{"formula": "(111) CoFe5B2 surface", "sg": "Pmmm", "xc": "r²SCAN", "surface energy [J/m2]": 2.56}
{"formula": "RuNdLiSi", "sg": "P4/nmm", "xc": "r²SCAN", "formation energy [eV/atom]": -0.51}
{"formula": "Cd2Si2PAs3", "sg": "P1", "case": "P1 order with 58% unlike pairs", "xc": "PET-OMat-S (machine-learned potential)", "formation energy [eV/atom]": -0.05}
{"formula": "Rh2Ge", "sg": "Pnma", "case": "(112) surface", "xc": "r²SCAN", "work function [eV]": 4.65}
{"formula": "Nb3YSe6", "sg": "P6_3/mcm", "xc": "HSE", "calculated band gap [eV]": 0.73}
{"formula": "CaNaPO4", "sg": "Pnma", "xc": "an estimate of Ce³⁺'s light (PBEsol ΔSCF and a learned potential's force constants, scaled to measurement)", "estimated energy of Ce³⁺'s 5d-4f emission [eV]": 3.39}
{"formula": "NiBi2 on CdSe(0001)", "xc": "r²SCAN with HSE06 band edges", "remark": "this method failed its lab check", "electron barrier [eV]": 0.11, "hole barrier [eV]": 1.31}
{"formula": "BiIn4AuNi6", "sg": "P-6m2", "case": "Pb-on-In substitution (Pb_In) (site 2 of 3), 1 in 12", "xc": "PET-OMat-S (machine-learned potential)", "substitution energy [eV]": 0.48}
{"formula": "MoNa2Te4O12", "sg": "C2/c", "xc": "r²SCAN", "mean Bader basin volume (Na) [Å³]": 8.6, "mean Bader basin volume (Mo) [Å³]": 8.9, "mean Bader basin volume (Te) [Å³]": 17.3, "mean Bader basin volume (O) [Å³]": 15.0}
{"formula": "Sc2SeS2", "sg": "Immm", "xc": "r²SCAN", "electron Frohlich coupling": 1.05, "electron polaron binding [meV]": 46, "electron polaron mass [m_e]": 0.63, "hole Frohlich coupling": 0.882, "hole polaron binding [meV]": 39, "hole polaron mass [m_e]": 0.44}
{"formula": "AuCaBaSb", "sg": "F-43m", "xc": "r²SCAN+rVV10 and r²SCAN", "largest longitudinal e [C/m²]": 0.19, "size of hydrostatic d [pC/N]": 0.0, "largest thickness coupling k2 [%]": 0.2, "largest clamped film e31f [C/m²]": 0.29, "largest harvesting figure [GPa]": 0.29}
{"formula": "(100) NiRh4 surface", "sg": "I4/m", "case": "8.8 Å film", "xc": "GGA-PBEsol", "surface energy [J/m2]": 3.04}